MnPtZn2 [I4/mmm] (at 3 GPa) was studied in DFT-PBEsol, where its density of states within about 0.2 eV of the Fermi level equals 0.299 states/eV per atom, its mean Fermi velocity equals 6.216 10⁵ m/s, its spin polarisation near the Fermi level equals -26.09 %, its shear modulus (Hill average) equals 67.23 GPa, its Young's modulus (Hill average) equals 178.9 GPa and its elastic constant C11 equals 272.7 GPa. Ru7Rh [Fm-3m] was studied in DFT (LDA), where its density of states within about 0.2 eV of the Fermi level equals 1.023 states/eV per atom. Within DFT-PBEsol, L12 FePt3 [Pm-3m] (-0.8% biaxial strain in the (001) plane) (remark: not the ground state) is found to have a density of states within about 0.2 eV of the Fermi level of 1.200 states/eV per atom, a mean Fermi velocity of 3.051 10⁵ m/s, a spin polarisation near the Fermi level of -42.15 %, a largest spin moment on one atom of 3.184 μB, a magnetocrystalline anisotropy per volume (positive for an easy axis) of 1.428 MJ/m³ and an energy relative to the unstrained cell of 2.009 meV/atom. Experimentally, FePt3 (chemically disordered, Fm-3m) has a magnetic anisotropy constant of 0.006 MJ/m³ (film, uniaxial Ku, disordered by ion irradiation). Experimentally, unstrained FePt3 (Pm-3m) has an ordered moment of 3.3 μB (for Fe, neutron diffraction). Within DFT-PBEsol, the (10-10) surface of Ba2PdSn6 [P-3m1] (17.8 Å film) is found to have a density of states within about 0.2 eV of the Fermi level of 0.372 states/eV per atom. Within rVV10, a sheet of Zr2VSe6 [R-3] (2 layers) is found to have a density of states within about 0.2 eV of the Fermi level of 0.536 states/eV per atom, a spin polarisation near the Fermi level of 85.40 % and a largest spin moment on one atom of 1.252 μB. Within v2-sregTM, tetragonal Pr₂Fe₂O₃Se₂ [I4/mmm, tetragonal] (+1.5% isotropic strain within the (001) plane) (remark: doubtful: the run may have ended in a false, metastable or unconverged electronic or spin state) is found to have a density of states within about 0.2 eV of the Fermi level of 1.268 states/eV per atom, a spin polarisation near the Fermi level of 87.45 % and a largest spin moment on one atom of 3.240 μB. Within OFR2, cubic AuCu [Pm3̄m, cubic] is found to have a density of states within about 0.2 eV of the Fermi level of 0.305 states/eV per atom and a mean Fermi velocity of 10.82 10⁵ m/s. Within MS2, cubic MgCu₂In [Fm3̄m, cubic] is found to have a density of states within about 0.2 eV of the Fermi level of 0.209 states/eV per atom and a mean Fermi velocity of 12.73 10⁵ m/s. Within DFT-r2SCAN, Ti2BP [P63/mmc] is found to have a density of states within about 0.2 eV of the Fermi level of 0.297 states/eV per atom. GeSi8C [R3m] was studied in BEEF-vdW, where its density of states within about 0.2 eV of the Fermi level equals 0.041 states/eV per atom. CaEr2S3 [P-3m1] was studied in TASK, where its density of states within about 0.2 eV of the Fermi level equals 1.089 states/eV per atom, its spin polarisation near the Fermi level equals -82.97 % and its largest spin moment on one atom equals 2.539 μB. tetragonal HfTi₂Ru [P4/mmm, tetragonal] was studied in HISS, where its density of states within about 0.2 eV of the Fermi level equals 0.789 states/eV per atom and its mean Fermi velocity equals 3.486 10⁵ m/s.